| Crystal | Space group | Case | Theory | Remark | Result | experiment |
|---|---|---|---|---|---|---|
| Mg$_{2}$SrSb$_{2}$ | P-3m1 | O$_{\mathrm{Sb}}$ defect, at the chemical potential limit most favorable to the defect | r2SCAN+rVV10 with HSE06 band edges | - | formation energy with the Fermi level at midgap 2.58 eV | - |
| CuTi$_{4}$Hf | P4/mmm | - | r²SCAN | - | Hf-5d N(E$_{F}$) per eV per Hf atom 1.18; Ti-3d N(E$_{F}$) per eV per Ti atom 0.83; Cu-3d N(E$_{F}$) per eV per Cu atom 0.087 | - |
| SnCdSb$_{2}$ | I-42d | - | r2SCAN+rVV10 | - | incompressibility 45 GPa | - |
| breyite (CaSiO3) | P-1 | - | r²SCAN | - | highest longitudinal-optic (LO) polar mode frequency 1103 cm-1 | - |
| clinobarylite (Be$_{2}$BaSi$_{2}$O$_{7}$) | - | V$_{\mathrm{Be}}$ defect | r2SCAN with HSE06 band edges | further charges may be stable | PL FWHM (300 K, electron capture, initial charge -1) 0.72 eV | - |
| SnC$_{2}$O$_{4}$ | C2/c | - | r2SCAN+rVV10 | - | ratio of bulk modulus to shear modulus 2.14; longitudinal acoustic velocity 3.02 km s⁻¹; shear wave velocity 1.62 km s⁻¹; mean acoustic wave velocity 1.81 km s⁻¹; Debye temperature (Θ$_{D}$) 227 K; amorphous limit of the lattice thermal conductivity 0.62 W m⁻¹ K⁻¹ | - |
| HgBaGeTe$_{4}$ | Ama2 | - | r2SCAN+rVV10 | - | elastic shear modulus 12 GPa; elastic modulus 32 GPa | - |
| Zn$_{2}$CuCoMgAs$_{3}$ | Pmm2 | - | r2SCAN+rVV10 | - | mass density 5.99 g/cm3; decomposition energy (negative if stable) 139 meV/atom; crystal binding energy relative to isolated atoms 3.14 eV per atom; density of states at the Fermi level 0.24 per eV per atom | - |
| P-3m1 TiSe$_{2}$(0001) on top of Fm-3m Na$_{2}$Te(111) | - | - | r2SCAN+rVV10 | - | minimum atom–atom distance between film and substrate 2.90 angstrom; interface dipole 1.14 eV | - |
| Fd-3m Bi$_{2}$Ru$_{2}$O$_{7}$(100) on top of P-42$_{1}$c Pd$_{4}$S(001) | - | - | r2SCAN+rVV10 | - | minimum atom–atom distance between film and substrate 2.13 angstrom | - |
| Cs2Pb2AsP | R3m | - | SevenNet-l3i5 (machine-learned potential) | - | heat of formation -0.35 eV per atom | - |
| Ag$_{2}$SbBr$_{6}$ | Pnnm | - | r2SCAN+rVV10 | - | nearest-neighbour Sb–Br distance 2.75 angstrom; nearest-neighbour Ag–Br distance 2.77 angstrom | - |
| VO$_{2}$F | Cc | for T = 300 K | r²SCAN | - | lattice thermal conductivity 4.7 W m⁻¹ K⁻¹; isotopically pure lattice thermal conductivity 4.7 W m⁻¹ K⁻¹; phonon thermal conductivity for a grain size of 100 nm 4.2 W m⁻¹ K⁻¹; lattice thermal diffusivity α$_{L}$ 1.9 mm²/s; isochoric volumetric heat capacity 2.52 MJ/(m³ K); anharmonic phonon linewidth as a percentage of phonon frequency (weighted by heat capacity) 3.1 | - |
| IrRh$_{4}$Cr$_{3}$ | I4/mmm | - | r2SCAN+SOC | - | orbital moment per Rh atom (M ∥ a) 0.021 Bohr magnetons | - |
| BaSrMgTe3 | Pnma | at 300 K | r2SCAN+rVV10 | - | lattice thermal conductivity 1.0 W m⁻¹ K⁻¹; isotopically pure lattice thermal conductivity 1.1 W m⁻¹ K⁻¹; phonon thermal conductivity for a grain size of 100 nm 0.85 W m⁻¹ K⁻¹; lattice thermal diffusivity α$_{L}$ 0.89 mm²/s; isochoric volumetric heat capacity 1.14 MJ/(m³ K); anharmonic phonon linewidth as a percentage of phonon frequency (weighted by heat capacity) 1.7 | - |
| Sc2HfZr4Ti | P4/mmm | neutral Zr vacancy, 32-atom cell, from the pure elements | SevenNet-0 (machine-learned potential) | - | E$_{form}$ 1.66 eV | - |
| Y$_{2}$SeO$_{6}$ | I-42m | -2% biaxial strain parallel to (110) | AM05 | doubtful | hole effective mass (harmonic mean over directions) 1.862 m₀ | - |
| InSr$_{3}$P$_{3}$ | Cmce | - | HSE06 | - | calculated direct gap E$_{g}$^dir 1.43 eV; calculated band gap including spin-orbit coupling 1.43 eV | - |
| Mn4ZnGa3 | Pmmm | - | r²SCAN | - | largest local spin moment inside an integration sphere 3.58 Bohr magnetons | - |
| KSrCrO4 | Pnma | - | HSE06 | - | calculated direct gap E$_{g}$^dir 2.09 eV | - |
| YBO$_{2}$Se | Cmc2$_{1}$ | - | HSE06 | - | calculated VBM–CBM gap 3.33 eV | band gap 3.45 eV (optical) |
| Zn$_{3}$Cu$_{8}$ | C2/m | - | r²SCAN | - | average volume of copper atoms by Bader partitioning 12.0 Å3; average volume of zinc atoms by Bader partitioning 11.8 Å3 | - |
| In$_{4}$Ni$_{4}$Ba$_{3}$ | I-43m | - | r²SCAN | - | C$_{11}$ 80.0 GPa; C$_{12}$ 43.9 GPa; C$_{44}$ 32.1 GPa | - |
| Ga$_{2}$PtPd | P2$_{1}$ | - | r²SCAN | - | L* 79; CIE a* -4; b* 2; chroma in the CIE L*a*b* colour space 5 | - |
| SrAg$_{3}$Cs$_{4}$F$_{12}$ | Im-3m | - | r²SCAN | - | saturation magnetic polarisation J$_{s}$ 0.095 T; spin polarisation P(E$_{F}$) -88 % | - |
| Ni$_{4}$Sr$_{2}$SbAs$_{3}$ | P-4m2 | - | r²SCAN | - | calculated band gap including spin-orbit coupling 0.00 eV | - |
| rock-salt HfC | Fm-3m | - | PBE0 | - | shear modulus (isotropic average) 205 GPa; orientation-averaged Young's modulus 482 GPa; aggregate Poisson's ratio 0.177; elastic stiffness coefficient c$_{11}$ 536 GPa; elastic stiffness coefficient c$_{12}$ 105 GPa; elastic stiffness coefficient c$_{13}$ 105 GPa | shear modulus 179 GPa (ceramic, 298 K, self-bonded sintered compact), Young's modulus 460 GPa, Poisson's ratio 0.18 (298 K), C11 500 GPa, C12 114 GPa (B1 NaCl, 298 K) |
| Cd2Zn2TeSe3 | C2 | - | r2SCANh | - | volume per atom 26.9 A^3/atom | - |
| Rb2NaIrO6 | Fm-3m | - | r²SCAN | - | energy above the convex hull 73 meV/atom; crystal binding energy relative to isolated atoms 3.80 eV per atom; mass density 5.34 g/cm3; DFT+SOC formation energy -1.130 eV per atom | - |
| SrBiO3 | P21/c | Bi 4f core level, reference: bismuth, in space group 166 | r²SCAN | - | E$_{B}$ referred to the valence-band maximum (VBM) 157.30 eV; XPS binding energy shift 0.30 eV; initial-state contribution to the core-level shift -0.57 eV; final-state part of the XPS binding energy shift 0.88 eV | - |
| V2Ir3Pt | Cmmm | 193Ir Mössbauer spectrum | r²SCAN | - | average isomer shift relative to Ir metal 0.69 mm/s | - |
| C$_{12}$H$_{12}$Cl$_{4}$Cu$_{2}$N$_{6}$ | C2/c | (001) face, outermost layer H, subsurface CH, H (out of CuH), C (out of C$_{2}$H), C, Cl, N, C, CH (out of C$_{2}$H), Cu (out of CuH), C and NH$_{2}$Cl, from the bulk band edges | r2SCAN+rVV10 | - | surface electron affinity (EA) 3.93 eV | - |